{"compound": "Ba₂CdB₂O₆", "system": "(100) thin film, t ≈ 8 Å, outermost Ba atoms replaced with Sr", "method": "HSE12s", "theoretical smallest direct gap [eV]": 4.458}
{"compound": "Cd₃Be₂STe₄", "space_group": "Cm", "method": "HSE06", "theoretical smallest direct gap [eV]": 1.991}
{"compound": "GaAlB₂N₄", "space_group": "Amm2", "system": "-0.75% equibiaxial strain in (001)", "method": "PBEsol", "theoretical smallest direct gap [eV]": 3.182}
{"compound": "C₄H₆Se₂", "space_group": "P2₁/c", "method": "HSE06+D3", "theoretical smallest direct gap [eV]": 2.211}
{"compound": "C₆Br₆", "space_group": "P2₁/c", "system": "-0.75% equibiaxial strain in (100)", "method": "r2SCAN50", "theoretical smallest direct gap [eV]": 6.322}
{"compound": "C₃H₉IGe", "space_group": "P2₁/m", "system": "in the C₃H₉ISn lattice", "method": "r2SCAN+D3(BJ)", "theoretical smallest direct gap [eV]": 4.590}
{"compound": "MgZn₃Se₂Te₂", "space_group": "Cmm2", "method": "HSE06", "theoretical smallest direct gap [eV]": 2.074, "median energy of the optical transitions [eV]": 5.918}
{"compound": "Cs₃RbBr₄", "space_group": "Cmmm", "system": "under uniaxial strain of +3% in the [001] direction", "method": "TASK", "theoretical smallest direct gap [eV]": 7.531}
{"compound": "Pb₄SrTe₅", "space_group": "R-3m", "system": "-0.8% equibiaxial strain in (0001)", "method": "SCAN", "theoretical smallest direct gap [eV]": 1.206}
{"compound": "ScIn₂AlN₄", "space_group": "P2/m", "method": "r2SCAN", "theoretical smallest direct gap [eV]": 1.920}
{"compound": "CsRb₅Au₂Br₄", "space_group": "C2/m", "system": "-1% equibiaxial strain in (001)", "method": "evGW@r2SCAN", "theoretical smallest direct gap [eV]": 6.016}
{"compound": "NaSbSe2", "space_group": "R-3m", "system": "on the lattice of NaGdSe2", "method": "PBEsol", "theoretical smallest direct gap [eV]": 0.811, "observed": "unstrained NaSbSe2 (Fm-3m): band gap = 1.3 eV (298 K, approximate)"}
{"compound": "ZnCdGa₄O₈", "space_group": "C2/m", "system": "shear strain of +3.6% between the [001] and [010] directions", "method": "evGW0@r2SCAN", "theoretical smallest direct gap [eV]": 2.934}
{"compound": "InGa₂Te₂Se", "space_group": "Cm", "system": "+3% equibiaxial strain in (001)", "method": "r2SCAN+rVV10", "theoretical smallest direct gap [eV]": 1.255}
{"compound": "Sc₆AlN₇", "space_group": "Immm", "system": "+1.6% equibiaxial strain in (001)", "method": "HSE06", "theoretical smallest direct gap [eV]": 1.518, "energy relative to the unstrained cell [meV/atom]": 8.782, "mean in-plane stress, positive in tension [GPa]": 7.874}
{"compound": "hexagonal zinc telluride", "space_group": "P6₃mc", "method": "DD-RSH-CAM", "theoretical smallest direct gap [eV]": 2.479, "observed": "ZnTe (P63mc): band gap = 2.3 eV (nanostructure, micro-photoluminescence of single nanowires at room temperature)"}
{"compound": "YScN₂", "space_group": "C2/m", "method": "HISS", "theoretical smallest direct gap [eV]": 2.088, "hole mass (harmonic mean over directions) [m_e]": 0.373}
{"compound": "GaSiCN", "space_group": "P3m1", "method": "SCAN", "theoretical smallest direct gap [eV]": 3.253}
{"compound": "Cd₂SSe", "space_group": "P-4m2", "system": "+4.5% equibiaxial strain in (110)", "method": "HSE06", "theoretical smallest direct gap [eV]": 1.496}
{"compound": "Hg₂SeTe", "space_group": "I-42d", "system": "in the Cd₂SeTe lattice", "method": "MGGAC", "theoretical smallest direct gap [eV]": 0.312}
{"compound": "Au₃VSe₄", "space_group": "P-43m", "system": "+0.75% equibiaxial strain in (110)", "method": "WC", "theoretical smallest direct gap [eV]": 0.724}
{"compound": "Cd₃Zn₂S₃Te₂", "space_group": "Cm", "method": "AM05", "theoretical smallest direct gap [eV]": 0.712}
{"compound": "K₂PBr₅", "space_group": "I4mm", "system": "in the K₂PCl₅ lattice", "method": "DD-RSH-CAM", "theoretical smallest direct gap [eV]": 4.233}
{"compound": "Sr₃RhC₃P₂N", "space_group": "Pm", "method": "PBEsol", "theoretical smallest direct gap [eV]": 0.451}
{"compound": "carbon dioxide (CO₂)", "space_group": "Cc", "method": "GW (G₀W₀@PBE)", "theoretical smallest direct gap [eV]": 10.62}
{"compound": "wolframite-type ScTaO4", "space_group": "P2/c", "system": "+1.2% uniaxial strain along [010]", "method": "evGW0@r2SCAN", "theoretical smallest direct gap [eV]": 6.406}
{"compound": "RbAgI₂O₆", "space_group": "Pm", "system": "in the RbKI₂O₆ lattice", "method": "DD-RSH-CAM", "theoretical smallest direct gap [eV]": 4.302}
{"compound": "C₁₀H₁₈", "space_group": "P2₁/c", "system": "external pressure of 2 GPa", "method": "DD-r2SCANH", "theoretical smallest direct gap [eV]": 9.700}
{"compound": "SrCaSn2N4", "space_group": "P4mm", "method": "r2SCAN0", "theoretical smallest direct gap [eV]": 3.213}
{"compound": "MgCdGe₂As₄", "space_group": "I-4", "system": "+2% [100] uniaxial strain, lateral dimensions fixed", "method": "mTASK", "theoretical smallest direct gap [eV]": 1.224}
{"compound": "lead hafnium oxide (PbHfO₃)", "space_group": "R-3", "system": "(11-20) surface plane, t_film = 11.0 Å", "method": "BLYP", "theoretical smallest direct gap [eV]": 3.481, "observed": "bulk PbHfO3 (perovskite, Pbam): band gap = 3.4 eV (optical measurement)"}
{"compound": "AgHS", "space_group": "Pmc21", "method": "evGW0@r2SCAN", "theoretical smallest direct gap [eV]": 2.438}